Computed values

## alpha-ZnP2, -0.75% [001] uniaxial strain
DFT-r2SCAN results
frequency of the lowest Γ-point optical mode (negative values denote imaginary frequencies): 60.20 cm^-1
mean electronic dielectric constant ε∞: 9.021
long-wavelength index of refraction (isotropic average): 3.003
experiment: unstrained ZnP2 (P41212): refractive index = 3.115 (single crystal, at 632.8 nm, along c, 293 K)

## TlInRe2O8 (space group P-3m1)
DFT-r2SCAN results
average Bader volume per Tl atom: 28.8 Å³
average Bader volume per In atom: 30.1 Å³
average Bader volume per Re atom: 12.2 Å³
average Bader volume per O atom: 19.0 Å³

## InB4O7 (space group Pmn21), 600 K
DFT-r2SCAN results
size of cubic forces relative to harmonic forces in per cent for classical thermal motion: 14
four-phonon scattering as a percentage of all scattering of heat-carrying phonons: 12
wave-like tunneling share of κL in percent: 23

## Bi2Te4O11 (space group C2/c)
DFT-HSE06 results
volume per atom: 16 Å^3/atom
experiment: Bi2Te4O11 (P21/c): volume = 15.40 Å³/atom (diffraction)